| Formula | Symmetry | System | Theory | Pourbaix decomposition energy at pH 7 and 1.23 V [eV atom⁻¹] | Fraction of atoms, not counting oxygen and hydrogen, that pass into solution or the gas phase at pH 7 and a potential of 1.23 V [%] | Pilling–Bedworth ratio for the O-containing solids formed at pH 7 and 1.23 V |
|---|---|---|---|---|---|---|
| Pr$_2$Al$_2$Ge | No. 63 | pH: 7 | a Pourbaix diagram (r2SCAN, with tabulated energies of ions and oxides) | 7.63 | 40 | 0.8 |